{"compound": "CaV₂O₆ (calcium metavanadate)", "space_group": "C2/m", "system": "H in an interstitial position", "method": "r²SCAN with HSE06 band edges", "E_ZPL (hole capture, initial charge 0) [eV]": 2.98, "dFC (hole capture, initial charge state 0) [eV]": 0.73, "mean phonon energy Eph for capture of a hole by the 0 charge state [meV]": 123, "lower bound on the Huang–Rhys factor S for hole capture in charge state 0": 5.9, "classical NMP hole-capture barrier (initial charge state 0) [eV]": 1.75, "photoluminescence peak energy for radiative recombination of a valence-band hole with the defect in charge state 0 [eV]": 2.25}
{"compound": "InSiTe₃", "space_group": "P3̄1m", "method": "r²SCAN and r²SCAN+rVV10", "high-frequency dielectric constant": 11.0, "ionic permittivity": 6.20, "refractive index": 3.32, "n_max − n_min": 0.605, "optical reflectivity at photon energies below Eg": 0.288, "electronic polarizability [Å³ per formula unit]": 28.7}
{"compound": "KGaSSe", "space_group": "R3m", "system": "in the TlGaSSe lattice", "method": "HSE06+D3(BJ)", "theoretical Eg [eV]": 0.00}
{"compound": "CsCmMo₂O₈", "space_group": "Pccm", "method": "r2SCAN", "mean Bader charge on cesium atoms [e]": 0.92, "average QTAIM charge on Cm [e]": 2.25, "mean Bader charge on molybdenum atoms [e]": 2.73, "mean Bader charge on oxygen atoms [e]": -1.08}
{"compound": "FrRbCu₂Te₂", "space_group": "C2/m", "method": "HSE06", "frequency of the highest optical mode at Γ in the computed cell [cm⁻¹]": 160.6}
{"compound": "θ-aluminium oxide", "system": "vacancy-mediated Ga diffusion on the Al sublattice, q = -3", "method": "r2SCAN", "remark": "this method missed its lab check", "migration energy along the [0 1 0] direction [eV]": 2.56}
{"compound": "Rb₃SbS₃", "space_group": "P2₁3", "system": "at a temperature of 300 K", "method": "r²SCAN+rVV10", "median mean free path of heat-carrying phonons [nm]": 13, "median phonon group velocity (heat-carrying modes) [km s⁻¹]": 1.4, "κ-weighted median phonon relaxation time [ps]": 6.6}
{"compound": "Y₂Cl₃ (diyttrium trichloride)", "space_group": "C2/m", "method": "GW (G₀W₀@HSE06)", "theoretical Eg [eV]": 1.66, "measured": "optical gap 1.14 eV (at room temperature, from optical reflectance, on a pressed powder)"}
{"compound": "AgBS₂", "space_group": "R3c", "system": "Ag self-interstitial", "method": "DD-RSH-CAM", "transition level ε(+/-) measured from the VBM [eV]": 2.73, "transition level ε(+/-) measured down from the CBM [eV]": 1.13}
{"compound": "CaScS₂", "space_group": "R3̄m", "method": "PET-OMat-S (machine-learned potential)", "lowest optical phonon frequency at Γ (imaginary shown as negative) [cm⁻¹]": 177.7}
{"compound": "Sr₇Ru₆O₂₁", "space_group": "R3", "method": "r2SCAN", "theoretical insulating-spin bandgap [eV]": 0.74}
{"compound": "Ba₃Hf₂O₇", "space_group": "I4/mmm", "method": "phonons at Γ and the response to a field (r²SCAN)", "relative permittivity εr (static, AMSET input)": 30.1, "effective polar optical phonon energy ħω_po [meV]": 62}
{"compound": "Mg₂MnAu₉", "space_group": "P4/mmm", "method": "r2SCAN", "minimum Au–Au interatomic distance [angstrom]": 2.89, "shortest Mn–Au bond length [angstrom]": 2.89, "shortest Mg–Au bond length [angstrom]": 2.90}
{"compound": "C15 YNi₂(111)/hexagonal cobalt(0001) interface", "method": "r²SCAN+rVV10", "W_sep [J/m²]": 3.47, "shortest interatomic distance across the interface [angstrom]": 2.50, "contact potential difference V_CPD [eV]": -1.34}
{"compound": "GaAlSbAs", "space_group": "R3m", "system": "free carriers (electrons)", "method": "r²SCAN+SOC", "remark": "The undoped crystal's own electrons and holes change the coefficient by 10 μV/K or more up to 10¹⁹ per cm³ at 300 K, up to 10¹⁹ at 600 K and up to 10¹⁹ at 900 K, and the second set's often at heavier doping and lower temperature too. Those values hang on the gap, and on giving electrons and holes the same relaxation time. r2SCAN usually makes a gap too narrow. HSE06 gives these bands a gap of 0.04 eV; Its coefficient falls faster with doping than any band allows, so the sums have failed", "absolute Seebeck coefficient S(T = 600 K) at doping level N = 1e+18 cm⁻³ [μV K⁻¹]": -42, "absolute Seebeck coefficient S(T = 600 K) at doping level N = 1e+19 cm⁻³ [μV K⁻¹]": -84, "absolute Seebeck coefficient S(T = 600 K) at doping level N = 1e+20 cm⁻³ [μV K⁻¹]": -56}
{"compound": "K₃Sc₂MoO₆", "space_group": "C2/m", "method": "r²SCAN+U", "magnetic moment [μB per atom]": 0.00}